Simulation summary

CsCl-type CsI (Pm-3m, #221) by HSE06 hybrid DFT → elastic stiffness constant C33 21.9 GPa, elastic stiffness constant C44 4.4 GPa, elastic stiffness constant C66 4.4 GPa [experiment: C44 6.283 GPa (300 K)]
rock-salt CsF by BLYP → elastic stiffness constant C33 33.4 GPa, elastic stiffness constant C44 8.3 GPa, elastic stiffness constant C66 8.3 GPa [experiment: C44 7.03 GPa (NaCl structure)]
Mg3GaN3 (P4/mmm, #123) by HSE06 hybrid DFT → elastic stiffness constant C33 280.8 GPa, elastic stiffness constant C44 9.30 GPa, νH 0.346, polycrystalline longitudinal elastic wave velocity vl 6.526 km s⁻¹, S-wave velocity of the polycrystalline material 3.168 km s⁻¹, Debye temperature from elastic constants 462.8 K
RbMgSb (P4/nmm) by HSE06 hybrid DFT → elastic stiffness constant C33 29.51 GPa, elastic stiffness constant C44 10.54 GPa, νH 0.231, polycrystalline longitudinal elastic wave velocity vl 3.295 km s⁻¹, S-wave velocity of the polycrystalline material 1.948 km s⁻¹, Debye temperature from elastic constants 198.0 K
Ru2Rh3Al5 (P4/mmm, #123) by DFT (PBEsol) → elastic stiffness constant C33 375.1 GPa, elastic stiffness constant C44 121.6 GPa, νH 0.263, polycrystalline longitudinal elastic wave velocity vl 6.795 km s⁻¹, S-wave velocity of the polycrystalline material 3.853 km s⁻¹, Debye temperature from elastic constants 540.8 K
A15 V3Si (Pm-3n) by rev-vdW-DF2 → elastic stiffness constant C33 237 GPa, elastic stiffness constant C44 66.8 GPa, elastic stiffness constant C66 66.8 GPa [experiment: C44 76.6 GPa (4.2 K)]
CrOCl (Pmmn) by SCAN → elastic stiffness constant C33 15.7 GPa, elastic stiffness constant C44 13.5 GPa, elastic stiffness constant C66 62.3 GPa
CsSCN (Pnma, #62) by DFT (PBEsol) → elastic stiffness constant C33 27.3 GPa, elastic stiffness constant C44 1.2 GPa, elastic stiffness constant C66 2.7 GPa
SrLa2Se3 (P-3m1, #164) by HSE06 hybrid DFT → elastic stiffness constant C33 92.33 GPa, elastic stiffness constant C44 48.97 GPa, νH 0.270, polycrystalline longitudinal elastic wave velocity vl 4.269 km s⁻¹, S-wave velocity of the polycrystalline material 2.397 km s⁻¹, Debye temperature from elastic constants 258.6 K
HfZr3S6Se2 (R-3m, #166), lattice fixed to that of TiZr3S6Se2 by r2SCAN meta-GGA → elastic stiffness constant C33 110.3 GPa, elastic stiffness constant C44 32.88 GPa, νH 0.248, polycrystalline longitudinal elastic wave velocity vl 4.423 km s⁻¹, S-wave velocity of the polycrystalline material 2.560 km s⁻¹, Debye temperature from elastic constants 295.2 K
Pt5AuP (P4/mmm, #123) by DFT (PBEsol) → elastic stiffness constant C33 341.0 GPa, elastic stiffness constant C44 48.34 GPa, νH 0.388, polycrystalline longitudinal elastic wave velocity vl 4.188 km s⁻¹, S-wave velocity of the polycrystalline material 1.792 km s⁻¹, Debye temperature from elastic constants 242.8 K